First-principles data

Q: What does GFN1-xTB (tight binding) give for rhombohedral graphite (C) (No. 166) (+2% uniaxial strain along [11-20], other dimensions held) (remark: without LO-TO splitting)?
A: The maximum zone-center phonon frequency (no LO-TO splitting) is 1449 cm-1.
In the lab, unstrained C (diamond, Fd-3m) shows a highest zone-centre phonon of 1333 cm⁻¹ (single crystal, confocal micro-Raman).

Q: What does LDA give for ZrSn2O6 (No. 162) (remark: without LO-TO splitting)?
A: The maximum zone-center phonon frequency (no LO-TO splitting) is 715 cm-1.

Q: What does r²SCAN give for Zn3As2O6 (No. 55) (remark: without LO-TO splitting)?
A: The maximum zone-center phonon frequency (no LO-TO splitting) is 802 cm-1.

Task: estimate the r²SCAN result for BaGaAlSe4 (No. 125) (+1.5% biaxial strain in the (001) plane, other dimensions held) (remark: without LO-TO splitting).
Answer: maximum zone-center phonon frequency (no LO-TO splitting) 395 cm-1

Q: What does PET-OMat-S (machine-learned potential) give for MgCoCu2B (No. 123) (remark: without LO-TO splitting)?
A: The maximum zone-center phonon frequency (no LO-TO splitting) is 648 cm-1.

Task: estimate the r²SCAN result for L21 Fe2NbAl (remark: without LO-TO splitting).
Answer: maximum zone-center phonon frequency (no LO-TO splitting) 348 cm-1

Q: What does PET-MAD-S 1.6 (machine-learned potential) give for CaYAgZn (No. 216) (remark: without LO-TO splitting)?
A: The maximum zone-center phonon frequency (no LO-TO splitting) is 194 cm-1.

Q: What does r²SCAN give for CaCuO2 (No. 65) (remark: has imaginary modes; without LO-TO splitting)?
A: The maximum zone-center phonon frequency (no LO-TO splitting) is 547 cm-1.
When CaCuO2 (infinite-layer, P4/mmm) is measured, the highest zone-centre phonon is 573 cm⁻¹ (film, 300 K, infrared reflectivity).

Task: estimate the r²SCAN result for Sr2Cr3As2O2 (No. 119) (remark: without LO-TO splitting).
Answer: maximum zone-center phonon frequency (no LO-TO splitting) 467 cm-1

Task: estimate the PET-OMat-S (machine-learned potential) result for In2SeBr4 (No. 139) (remark: without LO-TO splitting).
Answer: maximum zone-center phonon frequency (no LO-TO splitting) 157 cm-1

Q: What does GGA-PBEsol give for InAlPAs (No. 156) (at 3 GPa) (remark: without LO-TO splitting)?
A: The maximum zone-center phonon frequency (no LO-TO splitting) is 428 cm-1.

Q: What does SevenNet-0 (machine-learned potential) give for PdAg2Sn4 (No. 166) (remark: without LO-TO splitting)?
A: The maximum zone-center phonon frequency (no LO-TO splitting) is 143 cm-1.

Q: What does LDA give for HfCu2 (P6/mmm) (remark: without LO-TO splitting)?
A: The maximum zone-center phonon frequency (no LO-TO splitting) is 251 cm-1.

Q: What does r²SCAN give for CdPbAs2 (No. 115) (remark: without LO-TO splitting)?
A: The maximum zone-center phonon frequency (no LO-TO splitting) is 194 cm-1.

Task: estimate the r2SCAN+U result for Gd3CuO6 (No. 2) (remark: without LO-TO splitting).
Answer: maximum zone-center phonon frequency (no LO-TO splitting) 629 cm-1

Q: What does PET-MAD-S 1.6 (machine-learned potential) give for MgIrLi2 (F-43m) (remark: without LO-TO splitting)?
A: The maximum zone-center phonon frequency (no LO-TO splitting) is 410 cm-1.

Task: estimate the PBE0 result for MgCdGe2As4 (No. 82) (+2% uniaxial strain along [100], other dimensions held) (remark: without LO-TO splitting).
Answer: maximum zone-center phonon frequency (no LO-TO splitting) 287 cm-1

Q: What does PET-OMat-S+D3(BJ) (machine-learned potential) give for CaPdCl6 (No. 166) (remark: without LO-TO splitting)?
A: The maximum zone-center phonon frequency (no LO-TO splitting) is 325 cm-1.

Q: What does HSE give for Ag3Pd (No. 221) (remark: without LO-TO splitting)?
A: The maximum zone-center phonon frequency (no LO-TO splitting) is 173 cm-1.

Task: estimate the GGA-PBEsol result for Li2TiF6 (P-31m) (+1.12% shear strain between [0001] and [1-100]) (remark: without LO-TO splitting).
Answer: maximum zone-center phonon frequency (no LO-TO splitting) 592 cm-1

Task: estimate the r²SCAN result for Al2O3 (Cm) (remark: without LO-TO splitting).
Answer: maximum zone-center phonon frequency (no LO-TO splitting) 988 cm-1
Measurements on Al2O3 (corundum, R-3c) find a highest zone-centre phonon of 751 cm⁻¹ (ceramic, Raman backscattering).

Q: What does r²SCAN give for V2TaSn (No. 63) (remark: without LO-TO splitting)?
A: The maximum zone-center phonon frequency (no LO-TO splitting) is 285 cm-1.

Task: estimate the Stillinger-Weber (force field) result for ordered CdSe0.2Te0.8 (No. 160) (remark: without LO-TO splitting).
Answer: maximum zone-center phonon frequency (no LO-TO splitting) 234 cm-1

Task: estimate the GGA-PBEsol result for KNaLiAs (No. 160) (remark: without LO-TO splitting).
Answer: maximum zone-center phonon frequency (no LO-TO splitting) 322 cm-1

Task: estimate the r2SCAN+rVV10 result for Cs2Pb2O3 (No. 199) (remark: without LO-TO splitting).
Answer: maximum zone-center phonon frequency (no LO-TO splitting) 595 cm-1

Task: estimate the LDA result for WRh (No. 129) (remark: without LO-TO splitting).
Answer: maximum zone-center phonon frequency (no LO-TO splitting) 240 cm-1

Task: estimate the GGA-PBEsol result for ZnCd3S2Te2 (Fmm2) (remark: without LO-TO splitting).
Answer: maximum zone-center phonon frequency (no LO-TO splitting) 268 cm-1

Q: What does r²SCAN give for CuAu-ordered CuInTe2 (remark: without LO-TO splitting)?
A: The maximum zone-center phonon frequency (no LO-TO splitting) is 178 cm-1.

Task: estimate the GGA-PBEsol result for Zr4GaO2S (No. 187) (remark: without LO-TO splitting).
Answer: maximum zone-center phonon frequency (no LO-TO splitting) 428 cm-1

Q: What does r2SCAN+U give for SrCoO3 (No. 33) (remark: without LO-TO splitting)?
A: The maximum zone-center phonon frequency (no LO-TO splitting) is 674 cm-1.

Task: estimate the MACE-MPA-0 (machine-learned potential) result for SnHg3Se2Te2 (No. 42) (remark: without LO-TO splitting).
Answer: maximum zone-center phonon frequency (no LO-TO splitting) 117 cm-1

Task: estimate the rVV10 result for C10H16O5 (No. 1) (at 1 GPa) (remark: without LO-TO splitting).
Answer: maximum zone-center phonon frequency (no LO-TO splitting) 3323 cm-1